Computed values

At the r²SCAN+U level, Br6Na3Pu [R3] shows a sizes of spin moments (with spin-orbit coupling, Pu) of 4.65 μB and a net spin moment (with spin-orbit coupling) of 4.86 μB per formula unit.

In experiments on O9SrV4 (P4/n), the volume is 13.19 Å³/atom (diffraction). At the HSE level, O9SrV4 [P4/n] shows a volume of 13.6 Å³ per atom.

At the r²SCAN level, Hf2MgN3 [Pnma] shows a resistivity times mean free path along worst axis of 23.9 ×10⁻¹⁶ Ω m².

According to r²SCAN, Au3BaGa [I4mm] has a mean interband ε2 from 800 to 2500 nm of 40.